DFT results

Within r²SCAN+rVV10 with HSE06 band edges, a selenium antisite on the zinc site in trigonal ordered Cd0.5Zn0.5Se (space group P3m1, trigonal) (growth conditions most conducive to defect formation) (remark: further charges may be stable) is found to have a formation energy with Fermi level at valence band top (charge +2) of 1.14 eV, a formation energy with Fermi level at valence band top (charge +1) of 1.05 eV, a formation energy with Fermi level at valence band top (charge 0) of 1.28 eV, a formation energy with Fermi level at valence band top (charge -1) of 2.74 eV and a formation energy with Fermi level at valence band top (charge -2) of 4.09 eV.
Within r²SCAN, the (110) surface of CCTO (CaCu3Ti4O12) (outermost layer 2 O, subsurface O) is found to have a mean surface energy of 1.25 J/m², a filled surface states above valence top of 0.29 eV, an empty surface states below conduction bottom of 0.30 eV and a mean tensile surface stress averaged over directions of 1.5 N/m.
Within r²SCAN, orthorhombic La6In5Sb (space group Immm, orthorhombic) is found to have a states at Fermi level with spin-orbit coupling of 0.72 per eV per atom.
Within LDA, tetragonal V3Cr (space group P4/mmm, tetragonal) is found to have a lowest optical phonon at the zone centre (negative if imaginary) of 145.4 cm⁻¹.
Within r²SCAN+rVV10, rhombohedral RbNaLiSb (space group R3m, rhombohedral) is found to have an electron density of states mass of 0.17 m_e, an effective density of conduction states at 300 K of 1.8e+18 per cm³, a distance to the next conduction band of 3.30 eV, a hole mass of 0.87 m_e, a hole density of states mass of 2.6 m_e and an effective density of valence states at 300 K of 1e+20 per cm³.
Within r²SCAN+rVV10 with HSE06 band edges, samarium-site iron in rhombohedral NaSmSe2 (space group R-3m, rhombohedral) is found to have a unpaired electrons outside 4f shells (charge +1) of 4, a unpaired electrons outside 4f shells (charge 0) of 5 and a unpaired electrons outside 4f shells (charge -1) of 4.
Within r²SCAN, tetragonal LaY5Al4 (space group P4/mmm, tetragonal) is found to have a mean Bader basin volume (La) of 39.1 Å³, a mean Bader basin volume (Y) of 19.8 Å³ and a mean Bader basin volume (Al) of 30.3 Å³.
TiRuRhZn (space group P4mm) was studied in r²SCAN, where its nearest neighbours (Ti–Ru) equals 2.59 Å and its nearest neighbours (Rh–Zn) equals 2.61 Å.
Within TASK, the (10-10) surface of hexagonal Sc3Ru2NiSn3 (space group P-62m, hexagonal) (film 19.2 angstroms in thickness) is found to have a density of states within about 0.2 eV of the Fermi level of 0.680 states/eV per atom.
tetragonal HfSnSe4 (space group P4_122, tetragonal) was studied in r²SCAN, where its formation energy equals -0.9 eV per atom.
orthorhombic Na2H2P2O7 (space group Fddd, orthorhombic) was studied in r²SCAN, where its volume equals 11 Å³ per atom. As measured, it has a volume of 11.21 Å³/atom (diffraction).
zircon-type DyVO4 was studied in r²SCAN0, where its elastic constant C33 equals 353 GPa, its elastic constant C44 equals 53.8 GPa and its elastic constant C66 equals 18.8 GPa. Measurements on DyVO4 (I41/amd) find a C66 of 15 GPa.
MAX-phase Ti2AlN(0001)/rhombohedral ZnGeO3(0001) was studied in r²SCAN+rVV10 with HSE06 band edges (remark: this method failed a lab check: a barrier's change between two metals on one substrate), where its electron barrier equals -0.327 eV and its hole barrier equals 4.79 eV.
orthorhombic CaMg2CrN4 (space group Pmn2_1, orthorhombic) was studied in HSE06, where its electronic permittivity equals 5.09, its refractive index equals 2.26, its birefringence equals 0.049, its reflectance below the gap equals 0.149 and its electronic polarisability equals 14.4 Å³ per formula unit.
Within r²SCAN, orthorhombic LaY7Sc2 (space group Immm, orthorhombic) is found to have a log moment slope with log volume of 2.17 and a hydrostatic bulk modulus of 37.5 GPa.
Within r²SCAN, hexagonal TiMn2GaC2 (space group P6_3/mmc, hexagonal) is found to have a net magnetic moment of 0.0 μB per atom.